According to r2SCAN+rVV10, Ba2CeCu2Se5 (C2/m) has a volume of 25.9 Å³/atom.
According to vdW-DF3-opt1, CaAs4 (P21/c) has a volume of 26.8 Å³/atom.
According to DFT (r2SCAN), BiAl2SbO8 (Cmmm) has a volume of 10.7 Å³/atom.
At the HSE12 level, Cu2GeS3 (Imm2) shows a volume of 18.6 Å³/atom.
According to DFT (r2SCAN), Pd2SnTe (P-6m2) has a volume of 20.9 Å³/atom.
At the optB88-vdW level, HgCl2 (P3m1) shows a volume of 25.8 Å³/atom. Experimentally, HgCl2 (Pnma) has a volume of 27.37 Å³/atom (diffraction).
At the DFT (r2SCAN) level, Lu7Fe2Te2 (Imm2) (no spin) shows a volume of 24.0 Å³/atom.
According to DFT-PBEsol, spinel ZnGa2O4 (Fd-3m) (-1% uniaxial strain along [111]) has a volume of 10.3 Å³/atom.
According to hybrid DFT (HSE06), AlSiTe3 (P-31m) has a volume of 31.5 Å³/atom.
According to SevenNet-l3i5 (machine-learned potential), Hg2Sn2AsSb3 (Cm) has a volume of 34.7 Å³/atom.
According to r2SCAN+U, NiCoPuO6 (P-31c) has a volume of 10.7 Å³/atom.
According to r2SCAN+rVV10, Pb5H10N2Te2 (C2/c) (at 6 GPa) has a volume of 14.8 Å³/atom.
At the PET-OMat-S (machine-learned potential) level, Zr2Zn2AlIn3 (Fmmm) shows a volume of 19.7 Å³/atom.
At the DFT (r2SCAN) level, Sc9Cd3O2 (P-3m1) shows a volume of 19.0 Å³/atom.
At the DFT-PBEsol level, Y4HfN5 (I4/m) shows a volume of 13.5 Å³/atom.
According to vdW-DF3-opt1, HfZr2BC (C2/c) has a volume of 15.9 Å³/atom.
According to PBEsol+D3(BJ), BaSrCd2Bi2H2 (P4mm) (1 + 1 superlattice) has a volume of 22.4 Å³/atom.
At the DFT (r2SCAN) level, CoPd2Al8 (C2/m) shows a volume of 15.2 Å³/atom.
At the PET-OMat-S+D3(BJ) (machine-learned potential) level, Sn3Si3N8 (C2) (+1.5% uniaxial strain along [001]) shows a volume of 12.2 Å³/atom.
At the r2SCAN+rVV10 level, YWN2 (Pnma) shows a volume of 11.9 Å³/atom.
At the r2SCAN+U level, a random substitutional alloy of CaV0.75Al1.25O4 (Pnma) shows a volume of 9.9 Å³/atom.
According to MACE-MPA-0 (machine-learned potential), NbMnRuGa (F-43m) (-1.5% biaxial strain in the (001) plane) has a volume of 14.3 Å³/atom.
At the DFT (r2SCAN) level, PuO2 (I41/amd) shows a volume of 17.2 Å³/atom. As measured, PuO2 (Fm-3m) has a volume of 13.09 Å³/atom (diffraction).
According to DFT (r2SCAN), CaPd2Zn9 (P6/mmm) has a volume of 15.9 Å³/atom.
According to CHGNet 0.3.0+D3(BJ) (machine-learned potential), C34H26 (P-1) has a volume of 9.1 Å³/atom. Experimentally, it has a volume of 10.18 Å³/atom (293 K, diffraction).
According to hybrid DFT (HSE06), Ca3GaO (Pm-3m) (+1.6% biaxial strain in the (001) plane) (remark: doubtful: the k-mesh, or the interpolation on it, may be too coarse) has a volume of 22.6 Å³/atom.
According to PET-OMat-S (machine-learned potential), NaNbO2 (R3m) has a volume of 11.4 Å³/atom. Experiment gives NaNbO2 (P63/mmc) a volume of 11.01 Å³/atom (diffraction).
At the DFT (LDA) level, AlPS2Se2 (C2) shows a volume of 22.7 Å³/atom.
At the DFT (r2SCAN) level, Mo3Zn2N (P4132) shows a volume of 12.9 Å³/atom.
According to DFT (r2SCAN), Rb3BiO3 (P213) has a volume of 24.2 Å³/atom.
According to DFT (r2SCAN), Ti2NiB3 (R-3m) has a volume of 9.7 Å³/atom.
According to DFT (r2SCAN), Ti3MoCo2Si2Ge (Imm2) has a volume of 13.7 Å³/atom.